Computed values

crystal, symmetry, case, experiment, theory, result
cubic BeTe, "F4̄3m, No. 216", -, -, GGA-PBEsol, Voigt-Reuss-Hill Poisson ratio ν_VRH 0.225; longitudinal acoustic velocity (polycrystalline average) 4.724 km s⁻¹; transverse sound velocity vt of the polycrystalline aggregate 2.815 km s⁻¹; θD from elastic constants 330.6 K
GaAs, -, -, volume = 22.59 Å³/atom (diffraction), vdW-DF-cx, mean atomic volume 22.9 Å3/atom
trigonal MgTlSiTe₃, "P3̄1m, No. 162", -, -, r2SCAN+rVV10, mass per unit volume 5.49 g/cc; energy relative to competing phases 2 meV per atom; atomisation energy per atom 3.25 eV per atom
"solid solution of 50 mol% GaSb in GaAs, Be-doped at a level of 10^19.65 cm⁻³, after growth at 700 °C with anion share 0.5", -, -, -, r2SCAN, decimal logarithm of the hole number density per cubic centimetre 19.65; EA − EV 0.0151 eV; supersaturation in energy terms -0.407 eV
cubic ordered Cd₀.₇₅Hg₀.₂₅Te, "P4̄3m, No. 215", -, -, LDA, energy relative to the composition-weighted average of CdTe and HgTe in their F4̄3m forms 3.317 meV per atom
trigonal Sc₂CF₂, "P3̄m1, No. 164", -, -, HSE06, computed minimum direct band gap 2.37 eV
trigonal VMnSe₂, "P3̄m1, No. 164", "double counting: following, kelvin: 600", -, "PBEsol+DMFT at 600 K, paramagnetic", "Eg (DMFT, paramagnetic) 1.4 eV; largest persistent on-site moment along one axis in the paramagnetic DMFT solution 4.8 μB; maximum instantaneous local moment along a single axis (DMFT) 4.78 μB"
monoclinic Fe₅LaAs₃, "P2₁/m, No. 11", -, -, "the learned potential PET-OMATPES, at its own relaxed structure and not DFT's", "volume V after geometry optimisation with a machine-learned force field 16.14 Å3/atom; E_f (MLIP energies, MLIP-relaxed geometries) -0.354 eV per atom; MLIP energy above competing phases (MLIP-relaxed structures) 107 meV per atom"
surface with H₃CO–Si(O)(O)–Si–NH₂ dimers, -, -, -, r2SCAN ΔSCF with a full core hole, O 1s XPS peak shift 0.37 eV; shift in 2p binding energy of the Si atom on the left 2.60 eV; Si 2p XPS shift of the right-hand atom 0.82 eV
orthorhombic Sr₂GeSe₄, "Ama2, No. 40", -, band gap = 2.0 eV (optical), HSE06, computed minimum direct band gap 2.71 eV
Li2WO3(TeO3), P31c, -, -, HSE06, computed band gap 4.47 eV
tetragonal Hg₄K, "I4/mmm, No. 139", -, -, GGA-PBE, mass per unit volume 8.36 g/cc; energy relative to competing phases 20 meV per atom; atomisation energy per atom 0.51 eV per atom; total DOS at the Fermi energy 0.47 per eV per atom